Calculated properties

1. NiPt₂Cu₂Ga (space group P2/m): PBEsol+DMFT coefficient of the T-linear term in the electronic heat capacity 7.302 mJ/(mol K²)
2. ScZr₃O (space group Pm-3m): PET-OMAD-S (machine-learned potential) frequency of the lowest Γ-point optical mode (negative values denote imaginary frequencies) 151.0 cm-1, αV/3 (300 K) 7.098 ×10⁻⁶ K⁻¹, Grüneisen γ(300 K) 1.225, Cp at 300 K 112.95 J/(mol K), S_298.15 146.85 J/(mol K)
3. AgZn₂GaO₄ (space group I-42m): DFT-r2SCAN phonon contribution to the entropy (T = 50 K) 24.8 J/(mol K), phonon contribution to the entropy (T = 100 K) 66.4 J/(mol K), phonon contribution to the entropy (T = 200 K) 140.0 J/(mol K), phonon contribution to the entropy (T = 298 K) 199.2 J/(mol K), phonon contribution to the entropy (T = 600 K) 322.4 J/(mol K), phonon contribution to the entropy (T = 1000 K) 420.0 J/(mol K)
4. WMo5 (space group Cmmm): DFT-r2SCAN hull distance 5 meV/atom, cohesive energy per atom 6.02 eV/atom, D(EF) 0.52 per eV per atom, Sommerfeld parameter γ from the bare DOS at EF 7.38 mJ/(mol K²), crystallographic density Dx 11.71 g/cc, energy of formation including the spin-orbit interaction 0.007 eV/atom
5. UIr (space group Cmcm): DFT-r2SCAN hull distance 0.0 meV/atom, cohesive energy per atom 6.97 eV/atom, D(EF) 1.46 per eV per atom, Sommerfeld parameter γ from the bare DOS at EF 6.90 mJ/(mol K²), crystallographic density Dx 16.85 g/cc, energy of formation including the spin-orbit interaction -0.724 eV/atom [lab value: UIr (P21): Sommerfeld coefficient 49 mJ/(mol K²)]
6. Ta₅Cr (space group P4/mmm): PBEsol+DMFT coefficient of the T-linear term in the electronic heat capacity 20.220 mJ/(mol K²)
7. V₄FeIr₅ (space group P4/mmm): DFT-r2SCAN hull distance 58 meV/atom, cohesive energy per atom 6.38 eV/atom, D(EF) 0.76 per eV per atom, Sommerfeld parameter γ from the bare DOS at EF 17.9 mJ/(mol K²), crystallographic density Dx 14.82 g/cc, energy of formation including the spin-orbit interaction -0.480 eV/atom
8. TlV₂Br₆ (space group C2/m): r2SCAN+U+rVV10 hull distance 38 meV/atom, D(EF) 0.43 per eV per atom, Sommerfeld parameter γ from the bare DOS at EF 9.18 mJ/(mol K²), crystallographic density Dx 4.76 g/cc, energy of formation including the spin-orbit interaction -1.027 eV/atom
9. Y₃Hf₂N₅ (space group R-3m): r2SCAN, harmonic r2SCAN ratio of the top to the bottom of the first phonon gap (1 if gapless) 1.39, zero-point energy (r2SCAN) 59.3 meV/atom, vibrational contribution to the entropy at 298 K using the r²SCAN functional 205 J/(mol K)
10. amorphous Si–B–C (18 at.% Si, 18 at.% B and 64 at.% C, ρ = 2.051 g/cm³): r2SCAN+rVV10 (remark: a learned potential made the glass) vibrational entropy (300 K) 1.094 k_B per atom, vibrational zero-point energy 128 meV/atom
11. HgGeSe (space group P2₁/m): r2SCAN+rVV10 hull distance 70 meV/atom, cohesive energy per atom 2.60 eV/atom, D(EF) 0.09 per eV per atom, Sommerfeld parameter γ from the bare DOS at EF 0.66 mJ/(mol K²), crystallographic density Dx 8.02 g/cc, energy of formation including the spin-orbit interaction -0.098 eV/atom
12. ScNiIr (space group Imma): DFT-r2SCAN hull distance 20 meV/atom, cohesive energy per atom 6.00 eV/atom, D(EF) 0.88 per eV per atom, Sommerfeld parameter γ from the bare DOS at EF 6.24 mJ/(mol K²), crystallographic density Dx 10.98 g/cc, energy of formation including the spin-orbit interaction -0.734 eV/atom
13. Ba₂Eu₂Sb₂O (space group I4/mmm): r2SCAN+rVV10 hull distance 0.0 meV/atom, cohesive energy per atom 4.42 eV/atom, D(EF) 0.10 per eV per atom, Sommerfeld parameter γ from the bare DOS at EF 1.61 mJ/(mol K²), crystallographic density Dx 6.31 g/cc, energy of formation including the spin-orbit interaction -1.900 eV/atom
14. Ba₂WN₃ (space group P-1): DFT-r2SCAN phonon contribution to the entropy (T = 50 K) 24.0 J/(mol K), phonon contribution to the entropy (T = 100 K) 65.4 J/(mol K), phonon contribution to the entropy (T = 200 K) 129.6 J/(mol K), phonon contribution to the entropy (T = 298 K) 175.8 J/(mol K), phonon contribution to the entropy (T = 600 K) 268.8 J/(mol K), phonon contribution to the entropy (T = 1000 K) 342.6 J/(mol K)
15. Ru₇B₃ (space group P6₃mc): DFT-r2SCAN Cv(50 K) 41 J/(mol K), Cv(100 K) 113 J/(mol K), Cv(200 K) 181 J/(mol K), Cv(298 K) 210 J/(mol K), Cv(600 K) 238 J/(mol K), Cv(1000 K) 245 J/(mol K)
16. RuIr2Zn (space group P4/mmm): DFT-r2SCAN hull distance 27 meV/atom, cohesive energy per atom 5.62 eV/atom, D(EF) 0.63 per eV per atom, Sommerfeld parameter γ from the bare DOS at EF 5.88 mJ/(mol K²), crystallographic density Dx 16.55 g/cc, energy of formation including the spin-orbit interaction -0.120 eV/atom
17. cubic nickel diphosphide (NiP2): DFT-r2SCAN hull distance 10 meV/atom, cohesive energy per atom 4.23 eV/atom, D(EF) 0.06 per eV per atom, Sommerfeld parameter γ from the bare DOS at EF 0.42 mJ/(mol K²), crystallographic density Dx 4.98 g/cc [lab value: density 4.86 g/cm³ (pyrite, 298 K)]
18. Y₂CoAl₄Ge₂ (space group I4/mmm): r2SCAN+DMFT at 600 K with a fixed double counting magnetic-ion character at the poorer band edge in DMFT, set to 0 if gapless or if a wide band determines the gap 0.00 %, electronic heat capacity coefficient by DMFT 4.365 mJ/(mol K²)
19. SrCa2WO6 (space group R3): DFT-r2SCAN Cv(50 K) 33 J/(mol K), Cv(100 K) 87 J/(mol K), Cv(200 K) 160 J/(mol K), Cv(298 K) 197 J/(mol K), Cv(600 K) 234 J/(mol K), Cv(1000 K) 243 J/(mol K)
20. MnNi₄In (space group F-43m): DFT-r2SCAN hull distance 77 meV/atom, cohesive energy per atom 4.17 eV/atom, D(EF) 0.60 per eV per atom, Sommerfeld parameter γ from the bare DOS at EF 8.52 mJ/(mol K²), crystallographic density Dx 8.80 g/cc
21. Sc₅Ru₄Rh (space group P4/mmm): DFT-r2SCAN hull distance 3 meV/atom, cohesive energy per atom 5.75 eV/atom, D(EF) 0.59 per eV per atom, Sommerfeld parameter γ from the bare DOS at EF 14.0 mJ/(mol K²), crystallographic density Dx 7.45 g/cc
22. Sc₂WO₆ (space group P321): DFT-r2SCAN Cv(50 K) 19.8 J/(mol K), Cv(100 K) 60.3 J/(mol K), Cv(200 K) 129.6 J/(mol K), Cv(298 K) 167.4 J/(mol K), Cv(600 K) 206.1 J/(mol K), Cv(1000 K) 217.8 J/(mol K)
23. cubic perovskite barium germanate (BaGeO3): DFT-r2SCAN hull distance 196 meV/atom, cohesive energy per atom 5.19 eV/atom, D(EF) 0.007 per eV per atom, Sommerfeld parameter γ from the bare DOS at EF 0.085 mJ/(mol K²), crystallographic density Dx 7.13 g/cc [lab value: BaGeO3 (hexagonal): density 4.73 g/cm³]
24. Sr₂Mg₁₂Sn₇ (space group P-6): DFT-r2SCAN hull distance 4 meV/atom, cohesive energy per atom 2.61 eV/atom, D(EF) 0.16 per eV per atom, Sommerfeld parameter γ from the bare DOS at EF 8.2 mJ/(mol K²), crystallographic density Dx 4.03 g/cc, energy of formation including the spin-orbit interaction -0.374 eV/atom